Table 6. Ionization potential of some elements
Element	IE (eV)
boron	8.30
tellurium	9.01